- RbAg₂FeV₂O₈ (P-3), at 300 K: r2SCAN+U lattice thermal conductivity κL in the a direction 1.9 W/mK, κL along b 1.9 W/mK, lattice thermal conductivity along the c axis 1.2 W/mK
- La₂SiO₄Te (Pbcm), at 300 K: DFT (r2SCAN) lattice thermal conductivity κL 2.5 W/mK, isotopically pure κph 2.6 W/mK, κ_lat (grain size 100 nm) 2.0 W/mK, phononic thermal diffusivity 1.3 mm²/s, constant-volume heat capacity 1.91 MJ/(m³ K), heat-capacity-weighted anharmonic linewidth-to-frequency ratio in percent 1.6
- PrOI (P4/nmm), at 300 K: r2SCAN+rVV10 lattice thermal conductivity κL 6.5 W/mK, isotopically pure κph 6.5 W/mK, κ_lat (grain size 100 nm) 4.6 W/mK, phononic thermal diffusivity 4.5 mm²/s, constant-volume heat capacity 1.43 MJ/(m³ K), heat-capacity-weighted anharmonic linewidth-to-frequency ratio in percent 1.2
- MgHfO3 (R3c), at 600 K: DFT (r2SCAN) lattice thermal conductivity κL in the a direction 5.2 W/mK, κL along b 5.2 W/mK, lattice thermal conductivity along the c axis 6.0 W/mK
- Rb₄ThO₄ (C2/m), at 300 K: DFT (r2SCAN) lattice thermal conductivity κL in the a direction 1.7 W/mK, κL along b 4.2 W/mK, lattice thermal conductivity along the c axis 1.5 W/mK
- BaGa₁₂O₁₉ (P6₃mc), at 300 K: DFT (r2SCAN) lattice thermal conductivity κL 3.6 W/mK, isotopically pure κph 3.6 W/mK, κ_lat (grain size 100 nm) 2.8 W/mK, phononic thermal diffusivity 1.2 mm²/s, constant-volume heat capacity 2.96 MJ/(m³ K), heat-capacity-weighted anharmonic linewidth-to-frequency ratio in percent 2.2
- GdAlO₃ (R-3c), at 300 K: DFT (r2SCAN) lattice thermal conductivity κL in the a direction 6.0 W/mK, κL along b 6.0 W/mK, lattice thermal conductivity along the c axis 7.1 W/mK
- ordered GeTe₀.₅Se₀.₅ (Pm), at 300 K: r2SCAN+rVV10 lattice thermal conductivity κL in the a direction 2.0 W/mK, κL along b 3.8 W/mK, lattice thermal conductivity along the c axis 2.1 W/mK; vs experiment: GeTe0.5Se0.5 (alloy, R3m): thermal conductivity = 1 W/(m K) (300 K, less the electrons' part)